DFT results

formula & space group & case & theory & remark & result & experiment \\
\hline
delafossite CuCrO$_{2}$ & - & - & DFT (PBEsol) & - & shear modulus (isotropic average) 50.7 GPa; polycrystalline elastic modulus E 137 GPa; Poisson's ratio (polycrystalline average) 0.356; elastic stiffness constant C$_{11}$ 187 GPa; elastic stiffness constant C$_{12}$ 80.3 GPa; elastic stiffness constant C$_{13}$ 161 GPa & C11 242 GPa (experimental value quoted from Aktas et al.) \\
tetragonal La$_{7}$Ni$_{16}$ & I-42m, No. 121 & - & r2SCAN meta-GGA & - & elastic constant C$_{11}$ 132 GPa; elastic constant C$_{12}$ 87.2 GPa; elastic constant C$_{13}$ 96.1 GPa; elastic constant C$_{33}$ 130 GPa; elastic constant C$_{44}$ 36.5 GPa; elastic constant C$_{66}$ 34.8 GPa & - \\
rhombohedral TlHoTe$_{2}$ & R-3m, No. 166 & - & r²SCAN+rVV10 & - & Tl 6s electron count per atom (filled states) 1.9; centre of gravity of the occupied Tl 6s states with respect to the top of the valence band -5.52 eV; Tl 6p electron count per atom (filled states) 1.0; Ho 5d electron count per atom (filled states) 1.9; Te 5s electron count per atom (filled states) 1.7; centre of gravity of the occupied Te 5s states with respect to the top of the valence band -11.36 eV & - \\
Gd2S3-type yttrium(III) oxide & - & manganese atom occupying an yttrium lattice site, Wyckoff site 4c, atomic coordinates 0.26, 0.25, 0.95 & r²SCAN with HSE06 band edges & further charges may be stable & zero-phonon transition energy for hole capture by the q = -1 defect 2.28 eV; relaxation energy E$_{rel}$ (hole capture, initial charge -1) 1.10 eV; mean phonon energy ħω for hole capture at q = -1 49 meV; lower bound on the HR factor for hole capture at charge -1 22.5; ΔE$_{b}$ (classical, nonradiative hole capture, q = -1) 0.32 eV; PL peak position for radiative hole capture by the -1 charge state 1.18 eV & - \\
tetragonal SrZnAsF & P4/nmm, No. 129 & F vacancy (VF) & r²SCAN with HSE06 band edges & - & E(+/0) - E$_{VBM}$ 1.45 eV; E$_{CBM}$ - E(+/0) 0.06 eV & - \\
tetragonal Hf$_{4}$PdGa & I422, No. 97 & - & r2SCAN meta-GGA & - & unscreened plasma energy of the conduction electrons 3.04 eV; minimum Drude plasma frequency over polarization directions 2.15 eV; first (lowest) plasmon energy 16.14 eV; plasmonic quality factor −ε$_{1}$/ε$_{2}$ at 633 nm 0.51; solar absorptance α$_{s}$ (opaque) 37 %; daylight transmission at 10 nm thickness 31 % & - \\
Gd3Os4Ge13 & Pm-3n & - & r2SCAN meta-GGA & - & average Gd Bader charge 1.63 e; average Os Bader charge -0.98 e; average Ge Bader charge -0.08 e & - \\
Rb2KCeCl6 & P21/c & - & r²SCAN+U & - & volume 34.4 A^3/atom & - \\